DFT results

Ba3Sn2S7 (space group P21/c, No. 14)
functional: r2SCAN+rVV10
volume: 28.8 Å³/atom
measured: volume 28.70 Å³/atom (diffraction)

PbCdSnS3 (space group P3m1, No. 156), +1.5% isotropic strain within the (0001) plane
functional: r2SCAN
volume: 24.1 Å³/atom

TaW3 (space group Immm)
functional: SevenNet-0 (machine-learned potential)
volume: 16.6 Å³/atom

Y4Pt3Ga16 (space group P4/mmm, No. 123)
functional: r2SCAN
volume: 18.2 Å³/atom

RbBiSe2 (space group R-3m, No. 166)
functional: r2SCAN+rVV10
volume: 31.6 Å³/atom

Hf3Zn11 (space group Immm, No. 71)
functional: r2SCAN
volume: 15.5 Å³/atom

MgHg2Zn2S5 (space group C2221)
functional: HSE06
volume: 22.8 Å³/atom

K2LiAl3F12 (space group R-3m, No. 166)
functional: r2SCAN
volume: 13.0 Å³/atom

ZnGaAl (space group C2/m)
functional: r2SCAN
volume: 16.3 Å³/atom

CuAlxIn1−xS2 (x = 0.375) (space group I-42d, No. 122), random substitutional alloy
functional: r2SCAN
volume: 20.1 Å³/atom

ordered InP0.2As0.8 (space group Imm2, No. 44), +2.25% isotropic strain within the (100) plane
functional: r2SCAN
volume: 28.8 Å³/atom

cubic cadmium selenide (space group F-43m, No. 216), uniaxial [110] strain of +3%
functional: PBE0
volume: 29.1 Å³/atom
measured: unstrained CdSe (P63mc): volume 28.05 Å³/atom (diffraction)

Au2InPdSb2 (space group R3m)
functional: OFR2
volume: 22.7 Å³/atom

C9Fe3O9Te2 (space group P-1, No. 2), pressure: 1.5 GPa
functional: r2SCAN+rVV10+SOC
volume: 14.8 Å³/atom
measured: C9Fe3O9Te2 (P-1) at ambient pressure: volume 17.23 Å³/atom (diffraction)

YAu2 (space group I4/mmm, No. 139)
functional: HSE06
volume: 20.9 Å³/atom

KLuRuH6 (space group F-43m, No. 216)
functional: r2SCAN
volume: 10.3 Å³/atom

KScPuCl6 (space group P-31c, No. 163)
functional: r2SCAN+rVV10
volume: 29.8 Å³/atom

cubic cesium silver bismuth bromide
functional: r2SCAN+rVV10
volume: 35.5 Å³/atom

SrCa5Ir2O12 (space group P1, No. 1)
functional: MACE-MPA-0 (machine-learned potential)
volume: 14.6 Å³/atom

AcAgSeS (space group R-3m, No. 166)
functional: r2SCAN+rVV10
volume: 27.0 Å³/atom

zinc-blende magnesium telluride, uniaxial [110] strain of +1%
functional: PBEsol
volume: 33.5 Å³/atom
measured: unstrained MgTe (P63mc): volume 32.42 Å³/atom (diffraction)

lithium auride (space group P4/nmm, No. 129), 4/4 SL
functional: PET-OMAD-S (machine-learned potential)
volume: 17.1 Å³/atom

ordered InAs0.8Sb0.2 (space group R3m, No. 160), pressure: 1.5 GPa
functional: r2SCAN0
volume: 28.4 Å³/atom

gallium bismuthide (space group Fmmm, No. 69)
functional: r2SCAN+rVV10
volume: 25.7 Å³/atom

ordered Sn0.25Si0.25Ge0.5 (space group P3m1, No. 156), pressure: 1.5 GPa
functional: PET-MAD-S 1.6 (machine-learned potential)
volume: 24.5 Å³/atom

SrNiCuSi2 (space group I-4m2)
functional: r2SCAN
volume: 16.8 Å³/atom

strontium hafnate (space group Pnma, No. 62)
functional: r2SCAN
volume: 13.7 Å³/atom

BaMg2LaNi (space group P4/mmm, No. 123)
functional: PBEsol
volume: 28.1 Å³/atom

TaNiRhGa (space group I-4m2, No. 119)
functional: r2SCAN
volume: 14.0 Å³/atom

BaGe3S4 (space group Cmmm, No. 65)
functional: PET-OMat-S (machine-learned potential)
volume: 23.7 Å³/atom

CoNiW2P4 (space group P-3m1, No. 164), pressure: 1.5 GPa
functional: PBEsol
volume: 13.0 Å³/atom

FeB-type titanium monosilicide (space group Pnma, No. 62)
functional: r2SCAN-L
volume: 14.7 Å³/atom